HSE run on ZnNi₂In (P4/mmm) finished: transverse speed of sound in a polycrystal = 1.972 km/s, elastic Debye temperature = 277.9 K
r2SCAN+rVV10 run on Li(100)/AlB₂(0001) interface, fit 4 finished: work of separation = 3.49 J/m², shortest distance across = 2.31 Å, contact potential = -2.93 eV
r²SCAN run on Ti3P2Se (P63/mmc) finished: energy of formation = -1.26 eV per atom
HSE run on K2NiF4-type dicalcium germanate finished: theoretical band gap = 5.11 eV
r²SCAN run on Ca3(BO3)2 (Pnnm) finished: bulk over shear modulus = 2.06, longitudinal sound speed = 7.61 km/s, transverse sound speed = 4.13 km/s, mean sound speed = 4.61 km/s, Debye temperature = 593 K, minimum lattice thermal conductivity = 1.7 W/(m K)
r2SCAN+rVV10 run on Sn₂Te₃ (Pnma) finished: band centre from the valence band top (filled shells, Te 5p) = -3.11 eV
r2SCAN+rVV10 run on Eu3Bi2S4F4 (I4/mmm) finished: net spin moment (with spin-orbit coupling) = 20.20 μB per formula unit
GGA-PBEsol run on ordered CuIn₀.₅Ga₀.₅O₂ (Pnnm) finished: lowest optical phonon at the zone centre (negative if imaginary) = 42.69 cm⁻¹
r²SCAN run on La₃AgO₅ (P3m1) finished: volume = 17.9 Å³ per atom
PBEsol+DMFT run on CaCrF₆ (R3̄m), on the lattice of SrCrF6 finished: theoretical band gap = 0.87 eV
HSE run on AgSnTeO₆ (C2/c) finished: theoretical band gap = 1.89 eV
HSE06+D3 run on monoclinic copper germanium sulphide finished: theoretical band gap = 1.51 eV [experiment: band gap = 1.59 eV (exciton photoluminescence)]
r2SCAN with HSE06's shift run on a-Hf₀.₃₃Ba₀.₃₁La₀.₃Al₀.₀₆O₁.₂₁N₀.₂ (remark: a learned potential made the glass) finished: theoretical Tauc gap = 3.67 eV, refractive index at 633 nm = 2.043
HSE06+SOC run on ilmenite-type MgGeO3 (R-3), electrons finished: highest power factor over relaxation time (300 K) = 2.4 ×10¹⁰ W/(m K² s), highest power factor over relaxation time (600 K) = 6.8 ×10¹⁰ W/(m K² s), highest power factor over relaxation time (900 K) = 12 ×10¹⁰ W/(m K² s)
r²SCAN run on Sr₂AuP (R3̄m) finished: mean electron mass = 0.27 electron masses
r2SCAN+rVV10 run on InGaN₂(010) [wurtzite (10-10)]/ScAl₃N₄(010) [wurtzite (11-20)] interface finished: work of separation = 1.86 J/m², shortest distance across = 1.54 Å, interface dipole = 0.284 eV